Values from experiment

As measured, TbClO (P4/nmm, Z = 2, 293 K, powder X-ray diffraction) is found to have a unit-cell volume of 102.7 Å³.